| formula | symmetry | case | method | average volume per atom [Å³/atom] | observed |
|---|---|---|---|---|---|
| Na2Al2Ti2O7 | P1 | - | r2SCAN+U | 12 | - |
| ordered GeSe0.75S0.25 | Pm | - | r2SCAN+rVV10 | 23 | - |
| fluorite-type LuH2 | Fm-3m | - | GGA-PBE | 11 | volume 10.62 Å³/atom (diffraction) |
| Ti2Os4GeAs | P4/mmm | - | r²SCAN | 14 | - |
| TaNb3B4 | Pmm2 | - | r²SCAN | 11 | - |
| β-BiI | - | - | r2SCAN+D4 | 41 | volume 39.78 Å³/atom (diffraction) |
| LaGa2 | P6/mmm | - | GGA-PBEsol | 23 | volume 23.79 Å³/atom (diffraction) |
| PdMgF6 | R-3 | - | DFT-LDA | 11 | volume 12.06 Å³/atom (diffraction) |
| Li2SiN2 | I4/mmm | - | optB86b-vdW | 14 | - |
| ThIr3Sn2 | P6/mmm | - | r2SCAN+rVV10 | 20 | - |
| NbMo | P4/nmm | superlattice with a 2 + 2 repeat | GGA-PBEsol | 16 | - |
| Na3SbSeS3 | R3m | - | r²SCAN | 24 | - |